Simulation summary

## Sc4Co7Ge6 [Im-3m, cubic]
r2SCAN meta-GGA results
remark: without LO-TO splitting
highest Γ-point phonon frequency: 307 cm⁻¹

## Ca2La4Sn2ON [I4/mmm, tetragonal]
DFT (PBEsol) results
remark: without LO-TO splitting
highest Γ-point phonon frequency: 355 cm⁻¹

## Y2Sc2AlN5 [R-3m]
DFT (PBEsol) results
remark: without LO-TO splitting
highest Γ-point phonon frequency: 645 cm⁻¹

## NaCl-type InSe, (001) plane strained biaxially by +2.25%, remaining dimensions unchanged
PET-OMAD-S (machine-learned potential) results
remark: without LO-TO splitting
highest Γ-point phonon frequency: 104 cm⁻¹
expt.: unstrained InSe (gamma (layered), R3m): highest zone-centre phonon 227 cm⁻¹ (Raman)

## FeGe4P4 [P1]
r2SCAN meta-GGA results
remark: without LO-TO splitting
highest Γ-point phonon frequency: 419 cm⁻¹

## SrMoF6 [I4/m, tetragonal], uniaxial [110] strain of +2%
r2SCAN meta-GGA results
remark: doubtful: the cells may differ in a second way, such as a distortion that only some of them made, so their differences needn't come from the stated change; without LO-TO splitting
highest Γ-point phonon frequency: 634 cm⁻¹

## Ti2Pb [P6_3/mmc, hexagonal]
HSE06 hybrid DFT results
remark: without LO-TO splitting
highest Γ-point phonon frequency: 270 cm⁻¹

## CdZn5SSe5 [Cm, monoclinic]
DFT (PBEsol) results
remark: without LO-TO splitting
highest Γ-point phonon frequency: 307 cm⁻¹

## TiNb2 [Cmmm, orthorhombic]
HSE06 hybrid DFT results
remark: without LO-TO splitting
highest Γ-point phonon frequency: 240 cm⁻¹

## YBiCu2O2S2 [P4mm]
r2SCAN meta-GGA results
remark: without LO-TO splitting
highest Γ-point phonon frequency: 499 cm⁻¹

## La3FeSb [P4mm, tetragonal]
HSE06 hybrid DFT results
remark: without LO-TO splitting
highest Γ-point phonon frequency: 214 cm⁻¹

## GdAgTi2O6 [Cmc2_1, orthorhombic]
r2SCAN meta-GGA results
remark: without LO-TO splitting
highest Γ-point phonon frequency: 816 cm⁻¹

## AsP [R-3m]
r²SCAN+rVV10 results
remark: without LO-TO splitting
highest Γ-point phonon frequency: 381 cm⁻¹

## KNbO3 [R-3]
r2SCAN meta-GGA results
remark: without LO-TO splitting
highest Γ-point phonon frequency: 788 cm⁻¹
expt.: KNbO3 (orthorhombic perovskite, Amm2): highest zone-centre phonon 602 cm⁻¹ (ceramic, 300 K, Raman scattering)

## Ca2ScIO6 [R3, rhombohedral]
HSE06 hybrid DFT results
remark: without LO-TO splitting
highest Γ-point phonon frequency: 692 cm⁻¹

## CaZnBr2 [R-3m, rhombohedral]
WC results
remark: without LO-TO splitting
highest Γ-point phonon frequency: 257 cm⁻¹

## 3C-SiC
revTPSS results
remark: without LO-TO splitting
highest Γ-point phonon frequency: 785 cm⁻¹
expt.: highest zone-centre phonon 797.5 cm⁻¹ (3C (zinc blende), 292 K, FTIR reflectance)

## Ba2CaRuS6 [I4/m, tetragonal]
r2SCAN meta-GGA results
remark: without LO-TO splitting
highest Γ-point phonon frequency: 392 cm⁻¹

## MgCuGaSe3 [Cm, monoclinic]
PET-MAD-S 1.6 (machine-learned potential) results
remark: without LO-TO splitting
highest Γ-point phonon frequency: 300 cm⁻¹

## C4H4N8O2 [P21/c], at 6 GPa
PET-OMAD-S+D3(BJ) (machine-learned potential) results
remark: without LO-TO splitting
highest Γ-point phonon frequency: 3223 cm⁻¹

## Au2Ag3 [R-3m, rhombohedral], in the Ni2Ag3 lattice
SevenNet-l3i5 (machine-learned potential) results
remark: without LO-TO splitting
highest Γ-point phonon frequency: 220 cm⁻¹

## FrYO2 [P63/mmc]
PET-MAD-S 1.6 (machine-learned potential) results
remark: without LO-TO splitting
highest Γ-point phonon frequency: 490 cm⁻¹

## Sc2AgSn [Fm-3m, cubic]
DFT-LDA results
remark: without LO-TO splitting
highest Γ-point phonon frequency: 220 cm⁻¹

## YMoN3 [P2_1/m, monoclinic]
r2SCAN meta-GGA results
remark: has imaginary modes; without LO-TO splitting
highest Γ-point phonon frequency: 936 cm⁻¹

## TiIr2Al [Fm-3m, cubic]
DFT (PBEsol) results
remark: without LO-TO splitting
highest Γ-point phonon frequency: 315 cm⁻¹

## Ca2Ga2In [Immm, orthorhombic]
PET-MAD-S 1.6 (machine-learned potential) results
remark: without LO-TO splitting
highest Γ-point phonon frequency: 194 cm⁻¹

## BaY2O4 [Cmcm, orthorhombic], in the BaLa2O4 lattice
MACE-MPA-0 (machine-learned potential) results
remark: without LO-TO splitting
highest Γ-point phonon frequency: 488 cm⁻¹

## TaSi2C3 [P3m1, trigonal]
HSE06 hybrid DFT results
remark: without LO-TO splitting
highest Γ-point phonon frequency: 817 cm⁻¹

## RbCrF6 [R-3], -1.2% biaxial strain in the (0001) plane
MACE-MPA-0 (machine-learned potential) results
remark: doubtful; without LO-TO splitting
highest Γ-point phonon frequency: 570 cm⁻¹

## TiSi3C4 [P3m1, trigonal]
DFT (PBEsol) results
remark: without LO-TO splitting
highest Γ-point phonon frequency: 853 cm⁻¹

## SrCuInTe3 [P2_1/m, monoclinic]
r²SCAN+rVV10 results
remark: without LO-TO splitting
highest Γ-point phonon frequency: 176 cm⁻¹

## Rb4AuBr3 [Cmmm, orthorhombic]
vdW-DF-cx results
remark: without LO-TO splitting
highest Γ-point phonon frequency: 96 cm⁻¹